crystal, symmetry, case, functional, remark, result, measured
Pm-3m KMgF3(100) on Cmc21 SrBi2Ta2O9(100), -, -, r²SCAN+rVV10 with HSE06 band edges, -, valence band discontinuity ΔE_v (positive if higher in KMgF3) -1.49 eV; conduction band discontinuity ΔE_c (positive if higher in KMgF3) 4.57 eV, -
CsTmCdTe3, Cmcm, at 300 K, r²SCAN+rVV10, -, median velocity of phonons carrying heat along the best-conducting direction 1.1 km s⁻¹; median relaxation time τ of the heat carriers in the direction of maximum thermal conductivity 12 ps, -
BiIn3Se6, P21/m, -, r²SCAN+rVV10, -, EFG tensor eigenvalue V_zz for Bi -17.5 ×10²¹ V/m²; (V_xx − V_yy)/V_zz at the Bi site 0.03; Bi NQCC (absolute value) 179 MHz; maximum bismuth nuclear quadrupole resonance (NQR) frequency 29.7 MHz, -
bixbyite In2O3, -, Hf dopant on an In site adjacent to the In vacancy (HfIn–VIn), HSE06, Hf_In–v_In(+2) can rearrange into a lower defect; the host may rearrange around Hf_In–v_In(+2); the host may rearrange around v_In(+1), pair binding energy for (Hf_In–V_In)•• from Hf_In• + V_In• (positive means attraction) 0.20 eV, -
CsNpF5, C2/c, -, r2SCAN, -, "m_e* (DOS) 36 m_0; effective density of states for electrons at room temperature 5.4e+21 cm⁻³; ΔE to next CB (same spin) 0.06 eV; m*_DOS,h 34 m_0; valence band effective density of states N_v at room temperature 4.9e+21 cm⁻³; energy separation to the next valence band of the same spin 0.19 eV", -
amorphous Al25Si12.5O62.5, -, "P dopant on a Si site (PSi), averaged over sites", HSE06, this method failed its lab check; a learned potential made the glass; HSE06 spreads holes too much in silica, trap level E_t − E_v (0/+) 4.91 eV; donor ionization energy (0/+) 0.83 eV; acceptor ionization energy (−/0) 3.17 eV; trap depth E_c − E_t (−/0) 2.57 eV; trap level E_t − E_v (−/+) 4.04 eV; trap depth E_c − E_t (−/+) 1.70 eV, -
TiCu4Sn, F-43m, -, r2SCAN, -, bare Drude plasma energy 2.33 eV; lowest bulk plasmon energy 14.24 eV; plasmonic figure of merit −ε′/ε″ at 633 nm 0.48; opaque-surface solar absorptance α_sol 37 %; visible transmittance T_vis at a film thickness of 10 nm 16 %; average interband dielectric loss factor ε″ over the 800–2500 nm band 37, -
GeSn2S3Se3, R3, -, LDA, doubtful, hole effective mass m_h* harmonically averaged over directions 0.529 m_0, -
Ca5AuSi2, I4/mcm, -, r2SCAN, -, Si–Si nearest-neighbor distance 2.41 Å; distance between the nearest calcium and silicon atoms 3.07 Å; distance between the nearest calcium and gold atoms 3.25 Å, -
Mo2Ni3Pt4, C2/m, -, r2SCAN, -, real part of the relative permittivity at 633 nm 7.9; imaginary permittivity ε″ at 633 nm 47, -
CuAlTeS, Cc, -, r2SCAN, -, S NQCC (absolute value) 7.27 MHz; maximum sulfur nuclear quadrupole resonance (NQR) frequency 3.96 MHz, -
CaLa2Ni2Pt7, R-3m, -, r2SCAN, -, EFG tensor eigenvalue V_zz for Ca 2.53 ×10²¹ V/m²; (V_xx − V_yy)/V_zz at the Ca site 0.00; Ca NQCC (absolute value) 2.49 MHz; maximum calcium nuclear quadrupole resonance (NQR) frequency 0.535 MHz; (V_xx − V_yy)/V_zz at the La site 0.00, -
CdSiN2, Pna21, vanadium dopant on a Cd site, the study of a defect in HSE06 (with r²SCAN's lattice and size correction), -, E_C − E_D (HSE06) 0.68 eV; HSE06 energy separation between the deepest defect level and the nearest band edge 0.68 eV, -
C4H14CoN2O6P2, C2/c, -, r²SCAN+rVV10, -, enthalpy of formation -0.78 eV atom⁻¹, -
C5H18Cl3N5O3RuS, P21, -, r²SCAN+rVV10, -, cell volume per atom 10.2 Å³ per atom, "volume = 10.47 Å³/atom (100 K, diffraction)"
W4Mn5Cr3Ge2Si2, Fmm2, -, MACE-MPA-0 (machine-learned potential), -, isotropic aggregate V_S 2.680 km s⁻¹; Debye temperature (elastic) 381.4 K, -
CaRhF6, R-3, -, LDA, doubtful: it includes the strain energy of another functional's geometry, enthalpy of formation -2.71 eV atom⁻¹, -
NaCl-type CsI, -, -, r2SCAN, doubtful, Gruneisen gamma at room temperature 1.581, "CsI (CsCl structure, Pm-3m): Grüneisen parameter = 2 (298 K, thermal expansion data)"
Sr2ZnSbAs, P21/m, -, r²SCAN+rVV10, -, "m_e* (DOS) 1.7 m_0; effective density of states for electrons at room temperature 5.6e+19 cm⁻³; energy difference between the first and second conduction bands 0.00 eV; effective mass (holes) 0.23 m_0; m*_DOS,h 0.36 m_0; valence band effective density of states N_v at room temperature 5.3e+18 cm⁻³", -
Zr6MnBi2, P-62m, -, r2SCAN, -, orbital-resolved DOS at E_F for Zr 4d (eV⁻¹ per Zr atom) 0.67; orbital-resolved DOS at E_F for Mn 3d (eV⁻¹ per Mn atom) 0.45; orbital-resolved DOS at E_F for Bi 6s (eV⁻¹ per Bi atom) 0.004; orbital-resolved DOS at E_F for Bi 6p (eV⁻¹ per Bi atom) 0.061, -
LiAuF4, C2/c, conduction electrons, HSE06 with spin–orbit coupling, -, absolute Seebeck coefficient S(T = 900 K) at doping level N = 1e+18 cm⁻³ -856 uV/K; absolute Seebeck coefficient S(T = 900 K) at doping level N = 1e+19 cm⁻³ -657 uV/K; absolute Seebeck coefficient S(T = 900 K) at doping level N = 1e+20 cm⁻³ -459 uV/K; absolute Seebeck coefficient S(T = 900 K) at doping level N = 1e+21 cm⁻³ -259 uV/K, -
Ni3Ti3Te2O16, Cm, -, r²SCAN+U and HSE06, signs depend on the cell's orientation, piezoelectric modulus e11 -0.42 C/m2; piezoelectric modulus e12 0.08 C/m2; piezoelectric modulus e13 0.21 C/m2; piezoelectric modulus e15 0.38 C/m2; piezoelectric modulus e24 -0.13 C/m2; piezoelectric modulus e26 0.08 C/m2, -
RbBiSeS, R3m, -, r²SCAN+rVV10, -, splitting of the top two valence bands 0.42 eV, -
C11H9CeN2O7, P-1, -, r²SCAN+rVV10, -, C45 2.9 GPa; C46 -2.0 GPa; C56 -0.7 GPa, -
Hg3SnSe2F6, P-3m1, -, r²SCAN+rVV10, -, Se 4p orbital occupancy per atom 4.5; occupied Se 4p band center relative to the valence band maximum -1.47 eV; F 2p orbital occupancy per atom 5.7; occupied F 2p band center relative to the valence band maximum -2.07 eV, -
"interface of In0.75Ga0.25As0.875Sb0.125 with Al0.125Ga0.875As0.1875Sb0.8125, (001) orientation, at the in-plane lattice constant of InP", -, -, HSE06 with spin–orbit coupling, -, conduction band discontinuity ΔE_c (positive if higher in Al0.125Ga0.875As0.1875Sb0.8125) 0.893 eV; valence band discontinuity ΔE_v (positive if higher in In0.75Ga0.25As0.875Sb0.125) -0.361 eV; calculated bandgap of In0.75Ga0.25As0.875Sb0.125 0.271 eV; calculated bandgap of Al0.125Ga0.875As0.1875Sb0.8125 0.803 eV, -
AgGeSbO5, C2/c, Ag vacancy (VAg), r²SCAN with HSE06 band edges, further charges may be stable, acceptor ionization energy (−/0) 1.04 eV; trap depth E_c − E_t (−/0) 1.06 eV, -
Ba8AsN4, C2/m, -, r²SCAN+rVV10, -, μ_0M 0.022 T; spin polarization at the Fermi level 43 %, -
ThRu3C, Pm-3m, -, r2SCAN, -, enthalpy of formation -0.30 eV atom⁻¹, -
ordered Hf0.5Zr0.5O2, P21/c, absolute temperature 300 K, r2SCAN, -, lattice contribution to the thermal conductivity 14 W/m·K; lattice contribution to thermal conductivity in the isotopically pure limit 15 W/m·K; lattice thermal conductivity κ_L for 100 nm grains 9.1 W/m·K; thermal diffusivity due to phonons 5.7 mm²/s; volumetric specific heat at constant volume 2.52 MJ/(m³ K); specific-heat-weighted anharmonic phonon linewidth in percent of frequency 1.8, -
Mg2HfZr2, I4/mmm, -, r2SCAN, -, magnetic moment per atom 0.00 μB/atom, -
UGeS, P4/nmm, -, r2SCAN, -, N(E_F) with SOC 1.00 per eV per atom, -